Formula; Symmetry; Case; Theory; Remark; Result; experimental value
BaGe2P2; C2/m; -; r²SCAN+rVV10; -; "lattice parameter a 6.788 Å; b-axis length 3.921 Å; lattice constant c 9.024 Å; D_calc 4.921 g cm⁻³; mean nearest-neighbour (NN) spacing 2.656 Å; average nearest-neighbor distance around Ba (CN = 6) 3.168 Å"; BaGe2P2 (P42mc): density 4.6 g/cm³ (single crystal, measured density)
Mg7Sn5; C2/m; -; r2SCAN; -; shortest Mg–Sn bond length 2.81 Å; -
non-crystalline As–Sb–Te (50 at.% As, 5 at.% Sb and 45 at.% Te); -; -; r²SCAN with HSE06's shift; a learned potential made the glass; refractive index (1550 nm) 4.619; -
La2CuZnAs2O2; P-4m2; -; r2SCAN; -; resistivity–mean free path product along the worst axis 146 ×10⁻¹⁶ Ω m²; -
CaYSe2F; P4/nmm; (100) surface, 4.0 Å film; HSE06; -; conduction band minimum below the vacuum level 3.3 eV; -
Ce2OBr3; C2/m; -; r²SCAN+rVV10; -; ΔE_f -2.6 eV per atom; -
Sc4CPSe2; P2/m; -; r2SCAN; -; DOS at E_F 0.27 per eV per atom; -
Rb3Cu2MgCl9; P-3m1; -; r2SCAN; -; ΔE_f -1.6 eV per atom; -
Pb3I4Br2; R-3m; -; r²SCAN+rVV10; -; in-plane (ab) electron effective mass 0.31 m0; -
Au6ZnGe; I4/mmm; -; r2SCAN; -; "ε_2^inter(3 eV) 12; ε_2^inter(5 eV) 5.4"; -
Rh2PdZn3; Cmmm; -; r2SCAN; -; "ε_2^inter(3 eV) 11; ε_2^inter(5 eV) 4.8"; -
molybdenum ditelluride (MoTe2); P-6m2; -; r²SCAN + SOC; The undoped crystal's own electrons and holes change the coefficient by 10 μV/K or more up to 10¹⁹ per cm³ at 900 K, and the second set's often at heavier doping and lower temperature too. Those values hang on the gap, and on giving electrons and holes the same relaxation time. r2SCAN usually makes a gap too narrow. HSE06 gives these bands a gap of 1.25 eV; "undoped electrical conductivity over relaxation time along the a axis at 600 K 0.0010 ×10¹⁸ per Ω m s; undoped electrical conductivity over relaxation time along the a axis at 900 K 0.044 ×10¹⁸ per Ω m s; intrinsic c-axis conductivity per unit relaxation time (σ_c/τ) at T = 600 K 0.00035 ×10¹⁸ per Ω m s; intrinsic c-axis conductivity per unit relaxation time (σ_c/τ) at T = 900 K 0.017 ×10¹⁸ per Ω m s"; -
vacancy-ordered double perovskite cesium tellurium iodide; -; -; r²SCAN, corrected for spin-orbit coupling; -; calculated band gap 1.4 eV; optical gap 1.59 eV (UV-vis reflectance)
WMoF6; R-3; at 600 K; r²SCAN+U; -; "cubic anharmonicity of the forces at classical thermal amplitudes as a percentage of the harmonic term 28; 100 × τ_4ph⁻¹/τ_total⁻¹ for heat-carrying modes 24; Wigner coherence term as a percentage of total κ_L 15"; -
LiCuTa2O6; R3; -; r2SCAN; -; volume per atom 11 Å^3/atom; -
CuSi2P3; Imm2; -; HSE06 + SOC; -; "m_e* (lightest direction) 0.15 m0; largest principal electron effective mass 3.3 m0; conduction-band density-of-states effective mass 0.82 m0; electron effective density of states (Nc) at room temperature 1.9e+19 cm^-3; effective mass (holes) 0.49 m0; m_h* in the lightest direction 0.21 m0"; -
Ti6ON; P-31c; -; r2SCAN; -; resistivity–mean free path product along the worst axis 45.9 ×10⁻¹⁶ Ω m²; -
Cu2HgSnS4; I-42m; (101) face, a half layer of Hg termination above S; r2SCAN; -; isotropic surface stress f (tensile positive) -0.2 N/m; -
Ba4Fe3Se10; P21/c; -; r2SCAN; -; "antiferromagnetic ordering temperature 79 K; mean-field estimate of the ordering temperature 384 K; asymptotic Curie temperature 163 K; energy width of the spin-wave spectrum 84 meV"; -
PuSbI6; C2; -; r²SCAN+rVV10; -; "E_exf 11.3 meV/Å²; exfoliation energy per atom 70 meV per atom; exfoliation energy for a more favorable stacking order 11.6 meV/Å²"; -
RuGa2; Fddd; temperature: 300, grain: 20, mass of: Ga, mass: 16.0; Boltzmann equation in the hybrid HSE06, with Ga's mass set to 16; -; κ_l,avg (grain size 20 nm, T = 300 K, BTE/HSE06, mass of one species changed) 5.18 W m-1 K-1; -
chalcopyrite CdSiAs2; I-42d; -; r2SCAN; -; "shear modulus of elasticity 34.7 GPa; Young's modulus 89.1 GPa; ν 0.28; D_calc 5.04 g cm⁻³; bulk modulus of elasticity 68.3 GPa; elastic anisotropy index Aᵁ 0.72"; density 5.12 g/cm³ (chalcopyrite, 298 K, X-ray)
C14H14N8S4; P21/c; -; r²SCAN+rVV10; -; "3p orbital population per S atom (occupied states) 4.1; S 3p-band center vs. VBM (occupied states) -2.70 eV"; -
non-crystalline lanthanum-oxygen (40 at.% La and 60 at.% O); -; Ir substitutional on La, mean over sites; r2SCAN; "the same calculation in HSE06 failed its lab check; a learned potential made the glass"; "(2+/+) defect level above the top of the valence band 1.28 eV; (+/0) defect level above the top of the valence band 1.41 eV; (0/−) defect level above the top of the valence band 1.78 eV; (−/2−) defect level above the top of the valence band 2.52 eV; (2+/0) defect level above the top of the valence band 1.34 eV"; -
BaMnCl5; Cc; -; r²SCAN+U+rVV10; -; "conduction-band density-of-states effective mass 11 m0; electron effective density of states (Nc) at room temperature 8.7e+20 cm^-3; energy of the next same-spin conduction band above the lowest conduction band 0.00 eV; effective mass (holes) 3.0 m0; density-of-states mass m_d* for holes 7.2 m0; N_v at room temperature 4.9e+20 cm^-3"; -
ScRh4Al3; P4/mmm; -; r2SCAN; -; DOS at E_F 0.23 per eV per atom; -
As2Se2S; C2/m; As vacancy, site 4i at 0.11 0 0.42; r²SCAN+rVV10 with HSE06 band edges; further charges may be stable; "(+/3−) defect level above the top of the valence band 0.43 eV; (+/3−) defect level below the bottom of the conduction band 0.68 eV"; -
Ir3Si5; P21/c; Ir/Si site exchange, charge: 0; r2SCAN; -; energy cost of swapping two nearby atoms 2.64 eV; -
Ni4TiGeO8; F-43m; at 600 K; r²SCAN+U; -; "cubic anharmonicity of the forces at classical thermal amplitudes as a percentage of the harmonic term 23; 100 × τ_4ph⁻¹/τ_total⁻¹ for heat-carrying modes 7; Wigner coherence term as a percentage of total κ_L 6"; -
Ba3PBr2; Fddd; -; r²SCAN+rVV10; -; ΔE_f -1.9 eV per atom; -
F-43m InAs(110) on F-43m GaSb(110); -; -; HSE06; -; valence band offset E_v(InAs) − E_v(GaSb) -0.60 eV; the interface of GaSb with InAs: valence band offset 0.51 eV (GaSb's edge is the higher, 300 K, from measured broken-gap overlap plus InAs gap)
niobium diselenide (NbSe2); P-6m2; Ti substitutional on Nb (site 3 of 3), 1 in 12; rVV10; -; spin polarization P close to the Fermi level 0.59 %; -